Simulation summary

When Hg₃GaSn₂F₉ [No. 2] is calculated with r2SCAN meta-GGA, the mean atomic volume is 19.7 Å³/atom. When double perovskite Ca₂ScTaO₆ is calculated with r2SCAN meta-GGA, the mean atomic volume is 12.2 Å³/atom. When FeSbO₄ [No. 113] is calculated with HSE06 hybrid DFT, the mean atomic volume is 11.0 Å³/atom. When CrO₂ [No. 62] is calculated with r2SCAN+U, the mean atomic volume is 10.4 Å³/atom. In the lab, CrO2 (P42/mnm) shows a volume of 9.50 Å³/atom (diffraction). When RbBi₂F₇ [No. 35] is calculated with r2SCAN meta-GGA, the mean atomic volume is 18.0 Å³/atom. When Hf3ZrN4 [Pm-3m] is calculated with DFT (PBEsol), the mean atomic volume is 11.4 Å³/atom. We ran DFT (PBEsol) on ZrSiC2 [R3m] (+0.75% uniaxial strain along [0001]) and found that its mean atomic volume is 13.2 Å³/atom. When body-centered cubic Ba (pressure: 3 GPa) is calculated with revPBE, the mean atomic volume is 52.1 Å³/atom. When Ba (Im-3m) at ambient pressure is measured, the volume is 63.44 Å³/atom (300 K, diffraction). We ran DFT (PBEsol) on Na [No. 229] and found that its mean atomic volume is 35.8 Å³/atom. As measured, Na (Im-3m) has a volume of 37.98 Å³/atom (78 K, diffraction). When BaHgO2 [P63/mmc] is calculated with r2SCANh, the mean atomic volume is 22.9 Å³/atom. In the lab, BaHgO2 (P6322) shows a volume of 20.59 Å³/atom (diffraction). When Ti₂YN [No. 194] is calculated with DFT (PBEsol), the mean atomic volume is 16.0 Å³/atom. We ran r2SCAN+rVV10 on PbYCl5 [Cc] and found that its mean atomic volume is 24.2 Å³/atom.